GaLa6Si2 (Immm) by DFT-r2SCAN -> reflectance (450 nm) 55 %, reflectance (550 nm) 57 %, reflectance (633 nm) 58 %, reflectance (650 nm) 58 %
interface of AlAs1−xPx (x = 0.625) with InxAl1−xP (x = 0.5), coherently strained to (001)-oriented GaAs by HSE06 with spin–orbit coupling -> electron barrier from the first layer into the second 0.290 eV, hole barrier from the first layer into the second 0.014 eV, computed first layer's gap 1.895 eV, computed second layer's gap 2.199 eV
Li8Mn3Hf4O15 (Cm) by r2SCAN+U, by a search for non-collinear orders -> net moment with spins free to turn 0.00 μB per formula unit
F-43m GaP(110) on F-43m CuBr(110) by DFT-HSE06 (remark: not checked against measurements) -> valence offset (film less substrate) -0.10 eV, conduction offset (film less substrate) -0.06 eV
Rh2SbAs (Pmn21) by DFT-r2SCAN -> states at the Fermi level 0.39 per eV per atom
Mn3MgLi2GeAs2 (Cmme) by DFT-r2SCAN -> net magnetic moment 0.00 μB/atom
Sn2ScLa9 (P4/mmm) by DFT-r2SCAN -> net magnetic moment 0.00 μB/atom
SrO2 (strontium peroxide) (Pnma), (100) facet, terminated by SrO2 over SrO2, from the bulk band edges by DFT-r2SCAN -> surface electron affinity 1.19 eV
NbNiBiO5 (P-1) by r2SCAN+U -> computed band gap 3.60 eV
Bi2ZnCaSr (Cmc21), hole transport by r2SCAN with spin–orbit coupling (remark: The undoped crystal's own electrons and holes change the coefficient by 10 μV/K or more up to 10¹⁹ per cm³ at 300 K, up to 10²⁰ at 600 K and up to 10²⁰ at 900 K, and the second set's often at heavier doping and lower temperature too. Those values, of which some even have their sign reversed, hang on the overlap, and on giving electrons and holes the same relaxation time. r2SCAN can close a real gap. HSE06 gives these bands no gap) -> Seebeck coefficient at 600 K (doping 1e+18 per cm³) -16 μV/K, Seebeck coefficient at 600 K (doping 1e+19 per cm³) -7 μV/K, Seebeck coefficient at 600 K (doping 1e+20 per cm³) 61 μV/K, Seebeck coefficient at 600 K (doping 1e+21 per cm³) 31 μV/K
AgAlSe2 (silver aluminium selenide) (P-4m2) by DFT-HSE06 -> volume 24.7 Å³/atom; vs experimental value: AgAlSe2 (I-42d): volume = 23.83 Å³/atom (diffraction)
α-copper(II) pyrophosphate by DFT-r2SCAN -> electron mass (along b) 4.8 m_e, electron mass (at 26° from the normal to the ab plane) 13 m_e
GePb5C2 (Pmm2) by DFT (LDA) -> volume 24.7 Å³/atom
pyrite-type iridium oxide by PET-OMAD-S (machine-learned potential) -> bulk modulus 314 GPa
Sr2MgReN4 (P21/m) by DFT-r2SCAN -> field gradient Vzz (Mg) 0.47 ×10²¹ V/m², field gradient's asymmetry (Mg) 0.34, quadrupole coupling size (Mg) 2.27 MHz, highest NQR line (Mg) 0.667 MHz, field gradient Vzz (Re) -14.5 ×10²¹ V/m², field gradient's asymmetry (Re) 0.85
wurtzite-derived Zn2PN3 by DFT-r2SCAN -> computed least direct gap 3.87 eV